r2SCAN gives calcium ferrite-type SrIn2O4 (at 600 K) an a-axis lattice thermal conductivity of 2.9 W m⁻¹ K⁻¹, a LTC along the b-axis of 5.0 W m⁻¹ K⁻¹ and a lattice thermal conductivity along [001] of 2.8 W m⁻¹ K⁻¹.
EAM (force field) predicts that PdPtNi2 in P4/mmm (remark: without LO-TO splitting) has a highest Γ-point phonon frequency of 258 cm⁻¹.
r2SCAN gives triclinic HfZr3O8 in P1 (remark: signs depend on the cell's orientation) a d22 coefficient for second-harmonic generation of 9.04 pm/V, a d23 coefficient for second-harmonic generation of -5.39 pm/V, a d16 coefficient for second-harmonic generation of -3.11 pm/V, a d11 coefficient for second-harmonic generation of 0.31 pm/V, a d31 coefficient for second-harmonic generation of -0.29 pm/V and a d33 coefficient for second-harmonic generation of 0.19 pm/V.
r2SCAN+U predicts that Li3SnV4O12 in P1 has a V_zz(Sn) of 5.66 ×10²¹ V/m² and an EFG asymmetry parameter η at the Sn site of 0.59.
r2SCAN gives Hf2Ta2Ir in I4/mmm an unscreened Drude plasma energy of 4.87 eV, a smallest principal Drude plasma energy ħω_p of 3.13 eV, a first (lowest) plasmon energy of 20.48 eV, a negative of the ratio of the real to the imaginary part of the permittivity at 633 nm of 0.01, an absorptance averaged over the solar spectrum in the opaque limit of 38 % and a visible light transmittance of a 10 nm film of 24 %.
Hartree-Fock gives orthorhombic Ba5SrTi4O14 in Amm2 (at 4.5 GPa) a theoretical E_g^dir of 12.31 eV.
PBEsol predicts that orthorhombic NbRh2 in Cmcm has a mean atomic volume of 15 A^3/atom.
r2SCAN predicts that monoclinic Li2GeAs2 in P21/c has a nearest-neighbour Ge–As distance of 2.38 angstrom and a nearest-neighbour Li–As distance of 2.55 angstrom.
r2SCAN predicts that hexagonal Zr2CBi in P63/mmc has an ε_2 at 0.5 eV excluding the intraband (Drude) term of 41, an ε_2 at 0.75 eV excluding the intraband (Drude) term of 32, an ε_2 at 1 eV excluding the intraband (Drude) term of 26, an ε_2 at 1.25 eV excluding the intraband (Drude) term of 25, an ε_2 at 1.5 eV excluding the intraband (Drude) term of 22 and an ε_2 at 2 eV excluding the intraband (Drude) term of 16.
HSE06 gives monoclinic Ga6As3P2Sb in Cm (+3% uniaxial strain along [001]) an energy at which optical absorption first reaches 10 per micrometre of 1.772 eV, an optical reflectance for 589 nm light of 41.39 %, a n(193 nm) of 1.377 and an extinction coefficient at 193 nm of 2.769.
r2SCAN predicts that tetragonal Ba5MgAg2 in I4/mcm has a 11 component of the elastic stiffness tensor in Voigt notation of 22.8 GPa, a 12 component of the elastic stiffness tensor in Voigt notation of 15.6 GPa, a 13 component of the elastic stiffness tensor in Voigt notation of 11.5 GPa, a 33 component of the elastic stiffness tensor in Voigt notation of 22.7 GPa, a 44 component of the elastic stiffness tensor in Voigt notation of 8.3 GPa and a 66 component of the elastic stiffness tensor in Voigt notation of 8.1 GPa.
In experiments on CrSiTe3 (R-3), the bulk modulus is 37 GPa. r2SCAN+rVV10 predicts that CrSiTe3 in R-3 has a bulk modulus B of 31 GPa.
r2SCAN predicts that tetragonal MgIr2Ge2 in P4/nmm has a V_zz(Mg) of 0.23 ×10²¹ V/m², an EFG asymmetry parameter η at the Mg site of 0.00, a magnitude of C_Q(Mg) of 1.08 MHz and a highest pure quadrupole resonance frequency of magnesium of 0.325 MHz.
r2SCAN with HSE06 band edges predicts that the GaTa/a-ZrO2 interface (remark: a learned potential made the glass; doubtful) has a hole injection barrier of 3.86 eV.
HSE06 gives triclinic C26H26Br2N4O2 in P-1 a theoretical VBM–CBM gap of 1.9 eV.
r2SCAN+rVV10 and r2SCAN gives monoclinic HgZn2Te3 in Cc a 11 component of the elastic stiffness tensor in Voigt notation of 82.0 GPa, a 12 component of the elastic stiffness tensor in Voigt notation of 36.0 GPa, a 13 component of the elastic stiffness tensor in Voigt notation of 30.2 GPa, a 22 component of the elastic stiffness tensor in Voigt notation of 82.6 GPa, a 23 component of the elastic stiffness tensor in Voigt notation of 30.0 GPa and a 33 component of the elastic stiffness tensor in Voigt notation of 86.6 GPa.
r2SCAN predicts that tetragonal PaRuRh2H in P4/mmm has a mean atomic volume of 13 A^3/atom.
HSE06 gives monoclinic K3NaCu2P2 in Pm a theoretical VBM–CBM gap of 1.7 eV.
r2SCAN predicts that orthorhombic Ag3RhF8 in C222 has a B/G of 3.51, a longitudinal sound velocity v_L of 3.00 km/s, a v_t of 1.36 km/s, a Debye-averaged speed of sound of 1.54 km/s, a Debye temperature of 179 K and a minimum lattice thermal conductivity κ_min of 0.49 W m⁻¹ K⁻¹.
r2SCAN gives tetragonal La2Pt3CuSb4 in P-4m2 a V_zz(La) of -2.28 ×10²¹ V/m², an EFG asymmetry parameter η at the La site of 0.61, a magnitude of C_Q(La) of 11.4 MHz, a highest pure quadrupole resonance frequency of lanthanum of 2.34 MHz, a V_zz(Cu) of -1.84 ×10²¹ V/m² and an EFG asymmetry parameter η at the Cu site of 0.00.
r2SCAN gives amorphous Hf59La41 oxynitride with 29% N (remark: a learned potential made the glass) an ε(0) of 22.831.
r2SCAN gives rhombohedral Sc2Pt2Zn15 in R-3m a resistivity–mean free path product along the worst axis of 18.4 ×10⁻¹⁶ Ω m².
HISS gives In4P2BiSb in P-4m2 (remark: doubtful: the gap is so narrow that the bands may be inverted) a reciprocal of the direction-averaged inverse hole effective mass of 0.054 m_e.
r2SCAN predicts that the (100) monoclinic Ti4N surface in C2/m has a surface energy of 2.5 J m-2.
r2SCAN+rVV10 gives rhombohedral Ta2CTe2 in R-3m a formation energy per atom of -0.5 eV atom⁻¹.
r2SCAN gives Ba2LaBiO6 in C2/m a formation energy per atom of -2.6 eV atom⁻¹.
r2SCAN gives MnCu3Fe6Al6 in C2 (remark: doubtful) a theoretical VBM–CBM gap of 0.0 eV.
HSE06 gives triclinic Ca2MgMn2O8·2H2O in P-1 a theoretical VBM–CBM gap of 3.6 eV.
r2SCAN gives Sc3VO in P4/mmm an unscreened Drude plasma energy of 1.39 eV, a smallest principal Drude plasma energy ħω_p of 1.32 eV, a first (lowest) plasmon energy of 8.42 eV, an absorptance averaged over the solar spectrum in the opaque limit of 53 %, a visible light transmittance of a 10 nm film of 31 % and a hyperbolic window width of 0.00 eV.
HSE06+SOC predicts that p-type carriers in rhombohedral CdGaPS in R3m has a maximum S²σ/τ at 300 K of 9.2 ×10¹⁰ W/(m K² s), a maximum S²σ/τ at 600 K of 26 ×10¹⁰ W/(m K² s) and a maximum S²σ/τ at 900 K of 51 ×10¹⁰ W/(m K² s).
HSE06+BSE predicts that orthorhombic Na3BrI2 in Imm2 has a binding energy of the lowest Q = 0 exciton of 0.841 eV, an energy of the first bright exciton of 3.973 eV and an index of refraction at 589 nm (excitons included) of 1.853.
As measured, Co2SiO4 (Pnma) has a density of 4.63 g/cm³. r2SCAN+U gives Co2SiO4 in Pnma a ΔE_hull of 0.0 meV per atom and a density ρ of 4.70 g/cc.